Calculated properties

tetragonal In2AlPSb2 in I-4m2, tetragonal; r²SCAN; computed width of the largest electronic gap close to E_F: 0.621 eV; computed HOMO-LUMO energy gap ΔE_HL: 0.621 eV
tetragonal CsMg2Cd2As3 in P4mm, tetragonal, neutral arsenic vacancy defect (Vac(As)) (next to 4 Mg), 32-atom cell; MS1; computed width of the largest electronic gap close to E_F: 1.050 eV; computed HOMO-LUMO energy gap ΔE_HL: 0.000 eV
rhombohedral Na2TiTeO6 in R-3, rhombohedral, neutral antisite tellurium on the titanium sublattice (Te(Ti)), 40-atom cell; HSE06; computed width of the largest electronic gap close to E_F: 1.927 eV; computed HOMO-LUMO energy gap ΔE_HL: 1.927 eV
monoclinic AlNbO4 in C2/m; r²SCAN; computed width of the largest electronic gap close to E_F: 4.042 eV; computed HOMO-LUMO energy gap ΔE_HL: 4.042 eV
orthorhombic ordered Hf0.5Ti0.5GeO4 in Imm2, orthorhombic; LC-ωPBE; computed width of the largest electronic gap close to E_F: 9.076 eV; computed HOMO-LUMO energy gap ΔE_HL: 9.076 eV
cubic gallium mononitride; PBEsol; computed width of the largest electronic gap close to E_F: 1.702 eV; computed HOMO-LUMO energy gap ΔE_HL: 1.702 eV [measured: band gap = 3.3 eV (cubic)]
monoclinic Ga6As5Sb in Pm, monoclinic, neutral gallium vacancy defect (Vac(Ga)) (site 6 of 6), 48-atom cell; r²SCAN; computed width of the largest electronic gap close to E_F: 0.509 eV; computed HOMO-LUMO energy gap ΔE_HL: 0.000 eV
SnGeBi2Se5 in Cm, Cu substituting for Sn, 1 in 4; HSE06 (remark: doubtful: the k-mesh, or the interpolation on it, may be too coarse); computed width of the largest electronic gap close to E_F: 0.612 eV
Mg3ZnSn2O8 in Imm2, neutral Mg vacancy (6-fold site), 28-atom cell; LDA; computed width of the largest electronic gap close to E_F: 1.705 eV; computed HOMO-LUMO energy gap ΔE_HL: 0.217 eV
monoclinic InGa2P3 in P2, monoclinic, germanium at the phosphorus position (Ge(P)) (next to 3 Ga and 1 In), 1 in 12; r2SCAN+D3(BJ)-ATM; computed width of the largest electronic gap close to E_F: 1.065 eV; computed HOMO-LUMO energy gap ΔE_HL: 0.000 eV
alpha-cristobalite beryllium difluoride in P4_12_12, tetragonal, neutral fluorine vacancy defect (Vac(F)), 48-atom cell; HSE06; computed width of the largest electronic gap close to E_F: 6.040 eV; computed HOMO-LUMO energy gap ΔE_HL: 3.054 eV; net spin magnetisation per cell: 1 μB; maximum spin magnetic moment on a single atom: 0.063 μB
α-tellurium(IV) oxide; HSE06; computed width of the largest electronic gap close to E_F: 4.157 eV; computed HOMO-LUMO energy gap ΔE_HL: 4.157 eV [measured: band gap = 3.69 eV (powder, 295 K, diffuse reflectance)]
high-pressure δ-vanadia, selenium at the vanadium position (Se(V)), 1 in 8; HSE06; computed width of the largest electronic gap close to E_F: 1.094 eV; computed HOMO-LUMO energy gap ΔE_HL: 1.094 eV; net spin magnetisation per cell: 1 μB; maximum spin magnetic moment on a single atom: 0.150 μB [measured: undoped V2O5 (layered bulk V2O5, Pmmn): optical gap = 2.35 eV (optical measurement from earlier literature)]
trigonal CaZn2O3 in P3m1, trigonal, gallium at the zinc position (Ga(Zn)) (site 2 of 2), 1 in 8; PBEsol; computed width of the largest electronic gap close to E_F: 1.009 eV; computed HOMO-LUMO energy gap ΔE_HL: 0.000 eV
In3Ga3Al2As8 in R3m; HSE06; computed width of the largest electronic gap close to E_F: 0.767 eV; computed HOMO-LUMO energy gap ΔE_HL: 0.767 eV
sodalite-type Mg4P6N12S, silver at the magnesium position (Ag(Mg)), 25% Ag; vdW-DF-C09; computed width of the largest electronic gap close to E_F: 4.325 eV; computed HOMO-LUMO energy gap ΔE_HL: 0.000 eV